DFT results

According to r2SCAN, Ca2 In6 Sn1 (P-3m1) has a reflectivity at 450 nm of 70 %, a reflectivity at 550 nm of 67 %, a reflectivity at 633 nm of 70 % and a reflectivity at 650 nm of 71 %.
According to a calculation of effective masses (r²SCAN on HSE06's structure, without spin-orbit coupling), Hf2ON2 (P1) has an energy separation to the next band at the valence band maximum of 0.34 eV.
According to r2SCAN, C1 Hf1 Te1 Zr1 (P6_3mc) has a stiffness coefficient c11 of 264 GPa, a stiffness coefficient c12 of 77.3 GPa, a stiffness coefficient c13 of 87.4 GPa, a stiffness coefficient c33 of 283 GPa and a stiffness coefficient c44 of 112 GPa.
According to r2SCAN, Hf2NbRh6Zn3 (Immm) (-1.5% uniaxial strain along [010]) has a unit cell dimension a of 4.420 Å, a b lattice parameter of 6.102 Å, a cell parameter along the c axis of 13.26 Å, a ρ_calc of 11.74 g/cm3, a mean nearest-neighbour distance of 2.665 Å and a minimum first-shell coordination distance d_min of Rh of 2.648 Å.
At the r²SCAN-L level, tantalum nickel sulfide (Cmcm) shows a unit cell dimension a of 3.439 Å, a b lattice parameter of 12.689 Å and a cell parameter along the c axis of 15.189 Å. Experimentally, Ta2NiS5 (Cmcm) has a = 3.415, b = 12.146, c = 15.097 Å (orthorhombic, earlier experimental structure determination, on the paper's own axes).
At the LDA level, Mn2PdNiSb2 (R3m) (+2% biaxial strain in the (0001) plane) shows a DOS within ~0.2 eV of EF of 0.269 states/eV per atom, a spin polarisation of the electronic states near the Fermi level of 85.76 % and a max. atomic spin moment ms of 3.612 Bohr magnetons.
At the r²SCAN+U level, the (100) surface of Cr2SnTeO8 (Cmmm) (ending in 2 O over Cr2SnTeO4) shows a surface energy per unit area of 1.39 J/m2.
According to r2SCAN, Cu8 In3 Zr1 (R3m) (remark: metallic, and in good metals electrons carry most of the heat) has a B/G of 2.42, a vl of 4.73 km s⁻¹, a transverse speed of sound of 2.44 km s⁻¹, a mean sound velocity vm of 2.74 km s⁻¹, a ΘD of 333 K and a glass limit of κ_lat of 0.90 W/(m·K).
According to BLYP, Ag4 Ca2 Ga3 Mg1 (P-4m2) (remark: doubtful: it includes the strain energy of another functional's geometry) has an enthalpy of formation of -0.31 eV/atom.
According to r²SCAN+SOC, valence-band holes in lanthanum oxynitrate (Pcca) has a peak relaxation-time-normalized power factor at room temperature of 9.1 ×10¹⁰ W/(m K² s), a peak relaxation-time-normalized power factor at 600 K of 15 ×10¹⁰ W/(m K² s) and a peak relaxation-time-normalized power factor at 900 K of 17 ×10¹⁰ W/(m K² s).
At the r²SCAN shifted to the HSE06 gap level, KLiPO3F·H2O (P2_1/c) shows a long-wavelength limit of the optical refractive index n∞ of 1.48, an electronic part of the relative permittivity (εel) of 2.19, an optical constant n at 589 nm of 1.49, a zero-frequency electronic birefringence Δn(0) of 0.013, an optical anisotropy Δn (589 nm) of 0.014 and an Abbe value of 87.
At the HSE06 level, a Si-on-Sb substitution neighboring a Sb vacancy in zinc-blende gallium antimonide (F-43m) (remark: Si_Sb–v_Sb can rearrange into a lower defect) shows a metastable E(2+/+) - E_VBM of 0.24 eV, a metastable E_CBM - E(2+/+) of 0.52 eV, a metastable E(0/-) - E_VBM of 0.67 eV and a metastable E_CBM - E(0/-) of 0.09 eV.
At the HSE06 level, Mo4 Ta1 W3 (Pmmm) (-0.75% (100) biaxial strain) shows a DOS within ~0.2 eV of EF of 0.420 states/eV per atom and a ⟨σ∥⟩ (tension positive) of -4.520 GPa.
At the r2SCAN level, Ni1 Pd3 Sn4 Sr2 (P-4m2) shows a size of the Ni NMR quadrupolar coupling CQ of 1.38 MHz and a highest zero-field quadrupole resonance frequency of the Ni nuclei of 0.691 MHz.
According to r²SCAN+rVV10, Fm-3m HfC(100) on P-6m2 WC(10-10) has a separation work of 2.61 J/m2, a closest atomic contact across the interface of 1.62 Å and a contact potential difference of -1.30 eV.
According to HSE06, a Nb-on-In substitution (site 1 of 2) in monoclinic indium vanadate (C2/m) (doped with 12.5% niobium) has a unit cell dimension a of 10.31 Å, a b lattice parameter of 9.391 Å, a cell parameter along the c axis of 7.052 Å, a doped-site bond distance d_avg, averaged over the 6 nearest neighbours of 2.055 Å and an atomic volume change ΔΩ/Ω0 of -0.292 %.
According to r²SCAN+U, B2 Cr1 O6 Y1 (R-3) has an yttrium electric field gradient (Vzz) of -6.27 ×10²¹ V/m², a (Vxx − Vyy)/Vzz at the Y site of 0.00, a chromium electric field gradient (Vzz) of -0.54 ×10²¹ V/m², a (Vxx − Vyy)/Vzz at the Cr site of 0.00, a size of the Cr NMR quadrupolar coupling CQ of 1.96 MHz and a highest zero-field quadrupole resonance frequency of the Cr nuclei of 0.979 MHz.
According to r²SCAN with HSE06 band edges, a Ga self-interstitial in Al1 Ga2 N3 (Imm2) has an E(+/0) - E_VBM of 3.47 eV, an E_CBM - E(+/0) of 0.30 eV, an E(0/-) - E_VBM of 3.76 eV and an E_CBM - E(0/-) of 0.00 eV.
According to r2SCAN, MgAg2 (Cmcm) has an absorption cross section per unit volume of a small sphere in water from 400 to 700 nm of 24 μm²/μm³ and an absorption cross section per unit volume of a small sphere in water from 700 to 1350 nm of 0.85 μm²/μm³.
According to r2SCAN, Rh3 Si5 Y2 (Ibam) has a Fermi-level density of states of 0.38 per eV per atom.
According to DD-RSH-CAM, a Mg-on-Ga substitution in monoclinic GaAlO3 (remark: further charges may be stable) has a ZPL position for electron capture by a center of charge 0 of 4.61 eV, a structural relaxation energy after a defect of charge 0 captures an electron of 1.63 eV, a mean energy of the phonons coupled to electron capture by a center of charge 0 of 68 meV, a lower bound on the electron–phonon coupling strength (Huang–Rhys S) for electron capture at defect charge 0 of 23.8, a classical barrier for nonradiative electron capture in the 0 charge state of 1.37 eV and a PL peak position for radiative electron capture by the 0 charge state of 2.99 eV.
According to r2SCAN, Ca2 Mg1 Rh4 Sb3 (P-4m2) has a NN Rh–Sb separation of 2.55 Å, a NN Mg–Rh separation of 2.63 Å and a NN Ca–Rh separation of 3.29 Å.
According to r2SCAN, Ga3 Mg1 Y2 (Fmmm) has a worst-axis ρ0λ of 26.5 ×10⁻¹⁶ Ω m².
At the HSE06 level, Ti6SnGeN2 (C2/m) (2 + 2 superlattice) shows a DOS within ~0.4 eV of EF of 0.422 states/eV per atom.
At the HSE03 level, Li5 Pd1 (P-62m) (fixed Mg5Pd cell) (remark: without LO-TO splitting) shows a highest phonon wavenumber at q = 0 (without LO–TO splitting) of 367 cm^-1.
At the r²SCAN+rVV10 level, Ag3 S4 Te1 (I-42m) shows a normalized first moment of the occupied S 3p projected density of states about EF of -3.47 eV.
At the r²SCAN+U level, Cl3 F1 Pu2 (C2/m) shows a Pu-site μ_spin magnitude (incl. SOC) of 4.90 Bohr magnetons.
According to r²SCAN+U, Ba3 Co1 O9 Sb2 (P-3m1) (temperature: 600 K) has a lattice thermal conductivity (κl) along [100] of 2.6 W/(m·K), a lattice thermal conductivity κl in the b direction of 2.6 W/(m·K) and a lattice thermal conductivity along the c axis of 2.3 W/(m·K).
At the r²SCAN+rVV10 level, amorphous Al0.54Ba0.25Si0.16Sr0.05O1.187N0.162 (remark: a learned potential made the glass) shows a Cahill–Pohl κ_min at room temperature of 0.89 W/(m·K), a Cahill minimum lattice thermal conductivity κ_min at high temperature of 1.0 W/(m·K), a longitudinal wave velocity of 5.27 km s⁻¹ and a shear wave velocity of 2.81 km s⁻¹.
At the PET-OMat-S (machine-learned potential) level, B3 In1 P2 Sb2 (C2) shows an enthalpy of formation of 0.22 eV/atom.
According to r²SCAN+rVV10, zinc-blende indium antimonide (F-43m) has an average phonon frequency of the In atoms of 114 cm^-1 and an average phonon frequency of the Sb atoms of 122 cm^-1.
At the r2SCAN level, CmZnSbO (P4/nmm) shows a zinc electric field gradient (Vzz) of -0.93 ×10²¹ V/m², a (Vxx − Vyy)/Vzz at the Zn site of 0.00, a size of the Zn NMR quadrupolar coupling CQ of 2.74 MHz, a highest zero-field quadrupole resonance frequency of the Zn nuclei of 0.821 MHz, an antimony electric field gradient (Vzz) of 5.80 ×10²¹ V/m² and a (Vxx − Vyy)/Vzz at the Sb site of 0.00.